- CsUSe2F in P21/m: r²SCAN+rVV10 mean Bader effective charge QB of Cs 0.85 e, mean Bader effective charge QB of U 2.16 e, mean Bader effective charge QB of Se -1.13 e, mean Bader effective charge QB of F -0.75 e
- CsTlMnCl4Br2 in No. 119: DFT (r2SCAN) mean atomic volume 29.3 Å^3/atom
- Ni4(PO4)3 in No. 122: r²SCAN+U ΔHf -1.93 eV/atom
- Li2ZnSnSe4 in No. 7, N_Se, on the 2a site, fractional coordinates 0.12, 0.18, 0.5: hybrid DFT (HSE06) (remark: further charges may be stable) acceptor level (0/-) above Ev 0.71 eV, acceptor level (0/-) below Ec 1.86 eV
- gallium molybdate (Ga2Mo3O12) in No. 13: r²SCAN+U modulus of rigidity 51 GPa, Young's modulus 136 GPa
- Sc2ZrTe4 in C2/m, (001) surface: r²SCAN+rVV10 surface formation energy 0.37 J/m²
- Sr2CdZnO2S2 in No. 156: HSEsol mean atomic volume 19.8 Å^3/atom
- MoO2 (10-1) [P21/c] contact to Ag2SO4 (001) [Fddd]: r²SCAN+rVV10 with HSE06 band edges (remark: this method failed a lab check: a barrier's change between two metals on one substrate) Schottky barrier height for electrons 0.802 eV, Schottky barrier height for holes 2.36 eV
- YMgGa in No. 189, holes: HSE06 with spin–orbit coupling S at carrier concentration 1e+18 cm⁻³ and T = 900 K -27 μV K⁻¹, S at carrier concentration 1e+19 cm⁻³ and T = 900 K -27 μV K⁻¹, S at carrier concentration 1e+20 cm⁻³ and T = 900 K -22 μV K⁻¹, S at carrier concentration 1e+21 cm⁻³ and T = 900 K 45 μV K⁻¹
- glassy SiB1.207N1.241 (ρ = 2.561 g/cm³): r²SCAN+rVV10 (remark: a learned potential made the glass) phonon heat capacity Cv(100 K) in the harmonic approximation 0.222 J g⁻¹ K⁻¹, phonon heat capacity Cv(150 K) in the harmonic approximation 0.391 J g⁻¹ K⁻¹, phonon heat capacity Cv(200 K) in the harmonic approximation 0.545 J g⁻¹ K⁻¹, phonon heat capacity Cv(250 K) in the harmonic approximation 0.677 J g⁻¹ K⁻¹, phonon heat capacity Cv(300 K) in the harmonic approximation 0.791 J g⁻¹ K⁻¹, phonon heat capacity Cv(400 K) in the harmonic approximation 0.967 J g⁻¹ K⁻¹
- Ba2Au3GaGe4 in No. 115: DFT (r2SCAN) mean atomic volume 22.7 Å^3/atom
- GeO2 in Pna21, +0.5% uniaxial strain along [100]: DFT (PBEsol) (remark: without LO-TO splitting) ω_max(Γ) 910 cm⁻¹ [lab value: unstrained GeO2 (rutile-type, P42/mnm): highest zone-centre phonon 873 cm⁻¹ (300 K, micro-Raman spectroscopy)]
- Y2AgSi3 in Fmmm: DFT (r2SCAN) plasma energy ħω_p 2.78 eV, Fermi-surface rms average of vF 4.95 ×10⁵ m/s, bulk resistivity × electron mean free path 33.5 ×10⁻¹⁶ Ω m², lowest plasma frequency ωp 2.63 eV, ωp,max 3.03 eV, figure of merit ρλ along the optimal transport axis 29.1 ×10⁻¹⁶ Ω m²
- NaYbSiO4 in No. 62: DFT (r2SCAN) ratio of bulk to shear moduli (K/G) 2.11, longitudinal wave velocity 5.76 km s⁻¹, speed of sound (transverse waves) 3.11 km s⁻¹, mean acoustic wave velocity 3.47 km s⁻¹, characteristic Debye temperature Θ 443 K, κph,min 1.2 W m-1 K-1
- Li8TaNb7O24 in No. 146, holes: r²SCAN with spin–orbit coupling S at carrier concentration 1e+18 cm⁻³ and T = 900 K 919 μV K⁻¹, S at carrier concentration 1e+19 cm⁻³ and T = 900 K 721 μV K⁻¹, S at carrier concentration 1e+20 cm⁻³ and T = 900 K 523 μV K⁻¹, S at carrier concentration 1e+21 cm⁻³ and T = 900 K 327 μV K⁻¹
- InB in No. 4: DFT (r2SCAN) mean atomic volume 17.6 Å^3/atom
- Tl3Bi2ScS6 in No. 12: hybrid DFT (HSE06) theoretical energy gap 1.37 eV
- BaInAlF6 in P3m1, at 300 K: DFT (r2SCAN) frequency at which the normalised accumulated lattice thermal conductivity for 100 nm crystallites reaches 50% 73 cm⁻¹, frequency at which the normalised accumulated lattice thermal conductivity for 100 nm crystallites reaches 90% 400 cm⁻¹
- Pb3Mg2Se2Te3 in No. 44: PET-MAD-S 1.6 (machine-learned potential) lowest Γ-point phonon frequency excluding acoustic modes (imaginary reported as negative) -110.7 cm⁻¹
- CoPd9Zn2 in No. 123: DFT (r2SCAN) magnetic moment per atom 0.00 μB per atom
- HfTiPd6 in No. 194: DFT (r2SCAN) density 11.74 g/cm^3, ΔE vs. competing phases 12 meV atom⁻¹, E_coh per atom 5.21 eV/atom, D(EF) 0.21 per eV per atom
- Rh2HfGe in I4/mmm: DFT (r2SCAN) average interband contribution to Im(ε) in the 800–2500 nm range 22
- Y4GeTe3 in No. 65: r²SCAN+rVV10 Y 4d projected DOS at the Fermi level (states/eV per Y atom) 0.61, Ge 4s projected DOS at the Fermi level (states/eV per Ge atom) 0.005, Ge 4p projected DOS at the Fermi level (states/eV per Ge atom) 0.085, Te 5s projected DOS at the Fermi level (states/eV per Te atom) 0.004, Te 5p projected DOS at the Fermi level (states/eV per Te atom) 0.073
- C11H16N2O6Zn in No. 1, holes: r²SCAN with spin–orbit coupling (remark: The holes are so heavy that they may hop rather than move in bands, which the calculation assumes) S at carrier concentration 1e+18 cm⁻³ and T = 300 K 716 μV K⁻¹, S at carrier concentration 1e+19 cm⁻³ and T = 300 K 517 μV K⁻¹, S at carrier concentration 1e+20 cm⁻³ and T = 300 K 318 μV K⁻¹, S at carrier concentration 1e+21 cm⁻³ and T = 300 K 112 μV K⁻¹